First-principles data

## Mg2Zn3SSe4 (Imm2), Be substituting for Mg (next to 4 Se), 1 in 10
PBEsol results
substitution energy: 1.0 eV

## Cu6Au3Ga (#11)
r2SCAN results
mean Bader charge (Cu): 0.17 e
mean Bader charge (Au): -0.40 e
mean Bader charge (Ga): 0.20 e

## MgCr2O4 (magnesium chromite) (#63)
MS2 results
lattice constant a: 2.838 Å
lattice constant b: 9.474 Å
lattice constant c: 9.672 Å
measured: a = 2.851, b = 9.489, c = 9.679 Å (powder, X-ray diffraction, on the paper's own axes)

## C6H18N4O4 (#14)
r²SCAN+rVV10 results
electrons per atom (filled shells, C 2p): 2.5
band centre from the valence band top (filled shells, C 2p): -4.49 eV
electrons per atom (filled shells, H 1s): 0.6
band centre from the valence band top (filled shells, H 1s): -5.48 eV
electrons per atom (filled shells, O 2p): 4.8
band centre from the valence band top (filled shells, O 2p): -2.82 eV